- orthorhombic KAs(010)/tetragonal Bi2O2Se(112) interface: r²SCAN+rVV10 interfacial work of separation 0.63 J m⁻², d_min (film–substrate) 2.53 Å
- Ca-Pd compound Ca4Pd3 (No. 166): DFT-r2SCAN (remark: metallic, and in good metals electrons carry most of the heat) B/G 2.24, vl 3.98 km s⁻¹, shear-wave speed cs 2.10 km s⁻¹, average acoustic velocity 2.35 km s⁻¹, θD 240 K, lower limit of lattice thermal conductivity 0.54 W/m-K
- Cs2Mn(SeO4)2·6H2O Tutton's salt: r²SCAN+U volume magnetization μ0M 0.15 T
- bismuth chromium iodide BiCrI6 (No. 5): r²SCAN+U+rVV10 energy above the hull (EAH) 24 meV per atom, density 5.42 g cm⁻³, formation enthalpy with spin-orbit coupling -0.470 eV atom⁻¹
- chalcopyrite-type ZnGeP2: DFT-PBE K0 74 GPa; vs lab value: bulk modulus = 79 GPa (energy-dispersive x-ray diffraction in a diamond anvil cell)
- Mo0.75W0.25Te2/WS2 bilayer: r²SCAN+rVV10 areal binding energy 17.48 meV/Å^2, separation between the two sheets 3.673 Å, interface dipole -0.031 eV
- barium platinum oxide Ba2Pt3O8 (No. 12): DFT-r2SCAN energy above the hull (EAH) 36 meV per atom, cohesive energy 4.82 eV atom⁻¹, density 8.22 g cm⁻³, formation enthalpy with spin-orbit coupling -1.468 eV atom⁻¹
- SrIr2P2 (P3221), (10-11) surface, ending in P over Ir and, on the other side, ending in SrIr over P: DFT-r2SCAN mean specific surface energy 1.40 J m⁻², mean tensile surface stress averaged over in-plane directions 0.5 N/m
- LiNbO3-type ZnTiO3 (R3c), neutral Zn vacancy, Zn-rich: DFT-r2SCAN formation energy of the unrelaxed defect 6.97 eV
- Be2Al2CSe2S (No. 25): DFT-r2SCAN density 3.53 g cm⁻³, decomposition energy (negative if stable) 41 meV per atom, cohesive energy 4.59 eV atom⁻¹
- rhodium indium antimonide RhIn6Sb2 (No. 189): r²SCAN+rVV10 position of the reflectivity dip 420 nm, reflectance at the dip 63 %
- DySBr (No. 59): r²SCAN+rVV10 one-dimensional rms displacement of Dy atoms at 0 K 0.037 Å, one-dimensional rms displacement of S atoms at 0 K 0.051 Å, one-dimensional rms displacement of Br atoms at 0 K 0.053 Å
- Ti-Pt-Cu compound Ti2Pt3Cu3 (No. 155): DFT-r2SCAN real part of the dielectric function at 633 nm 8.3, Im(ε) at 633 nm 25
- ordered Sn0.4375Si0.5625 (No. 25), Bi-on-Sn substitution (site 6 of 7), 1 out of 14: r²SCAN+rVV10 substitution energy 1.00 eV
- ZrCl3 (P63/mcm): vdW-DF2 ΔEf -2.03 eV atom⁻¹; vs lab value: ZrCl3 (phase not stated): formation enthalpy = -171 kcal/mol (298 K)
- Mg2RuCu (P4/mmm), +3% biaxial strain in the (110) plane: PBEsol+DMFT largest persistent d-electron local moment in the paramagnet 0.199 μB, maximum instantaneous local moment of a d shell 1.315 μB, effective mass enhancement 1.268
- Sc-Rh-In compound ScRhIn (No. 189): DFT-r2SCAN absorption cross section per unit volume of a small sphere in water from 400 to 700 nm 13 μm²/μm³, absorption cross section per unit volume of a small sphere in water from 700 to 1350 nm 7.2 μm²/μm³
- Na2NpO2Br4 (No. 12): r²SCAN+rVV10 Np-site μ_spin magnitude (incl. SOC) 0.75 μB
- Mg-Pd-Al compound MgPd2Al (No. 123): DFT-r2SCAN unscreened free-electron (Drude) plasma energy 7.52 eV, lowest bare plasma energy over all polarisations 7.44 eV, lowest bulk plasmon energy 16.03 eV, localized surface plasmon resonance quality factor −ε1/ε2 at 633 nm 2.5, opaque-surface solar absorptance α_sol 24 %, fraction of daylight transmitted by a 10-nm-thick film 59 %
- nickel cobalt fluoride NiCo2F6 (No. 136): r²SCAN+U and HSE06 highest LO frequency of the IR-active modes 540 cm-1
- L21 ZrCo2Al: DFT-HSE06 magnetization M 0.27 μB/atom; vs lab value: saturation moment per atom = 0.152 μB (at 4.2 or 5 K)
- TiCrP (Pnma): DFT-r2SCAN magnetization M 0.00 μB/atom
- TiRuRhGa (F-43m), at 300 K: DFT-r2SCAN third-order force as a percentage of the second-order force for classical thermal displacements 11, Γ_4ph as a percentage of Γ_total for heat-carrying phonons 10, coherence contribution to lattice thermal conductivity in percent 0.00
- TlH2I (No. 59): DFT-HSE06 theoretical energy gap 3.56 eV
- FeVSe4 (P21/m): r²SCAN+rVV10 first-neighbor distance r(Fe–Se) 2.39 Å, first-neighbor distance r(V–Se) 2.47 Å
- InGeSe (No. 166), 300 K: r²SCAN+rVV10 median group velocity of heat-carrying phonons along the direction of highest thermal conductivity 1.5 km s⁻¹, median lifetime of phonons carrying heat along the best-conducting direction 54 ps
- Na2HgF4 (I41/amd): r²SCAN shifted to the HSE06 gap threshold energy for direct absorption of 1 per micrometer 4.68 eV, theoretical absorption edge offset above Eg 0.57 eV, threshold energy for direct absorption of 10 per micrometer 5.71 eV, coefficient of direct absorption for 589 nm light 0.00 per μm, ideal solar cell efficiency for a 0.5 μm thick absorber with direct absorption only 0.0 %
- CeCr2Si2C (No. 123): DFT-r2SCAN intraband plasma frequency 2.68 eV, root mean square (RMS) electron velocity on the Fermi surface 2.30 ×10⁵ m/s, ρ0 × λ 17.1 ×10⁻¹⁶ Ω m², lowest free-carrier plasma energy 2.39 eV, maximum Drude plasma frequency 2.82 eV, ρλ product along the best axis 15.5 ×10⁻¹⁶ Ω m²
- La-Sc-Ga compound LaSc3Ga4 (No. 51): DFT-r2SCAN density of states at the Fermi level 0.58 per eV per atom
- Cu2GeTe3 (No. 44), -1.5% [001] uniaxial strain: DFT-PBEsol (remark: without LO-TO splitting) highest phonon wavenumber at q = 0 (without LO–TO splitting) 218 cm-1
- TeI2 (Pnnm): DFT-r2SCAN volume per atom 42.2 Å3/atom
- magnesium beryllium bromide Mg2BeBr6 (No. 15): r²SCAN+rVV10 shifted to the HSE06 gap threshold energy for direct absorption of 1 per micrometer 5.62 eV, theoretical absorption edge offset above Eg 0.10 eV, threshold energy for direct absorption of 10 per micrometer 6.45 eV, coefficient of direct absorption for 589 nm light 0.00 per μm, ideal solar cell efficiency for a 0.5 μm thick absorber with direct absorption only 0.0 %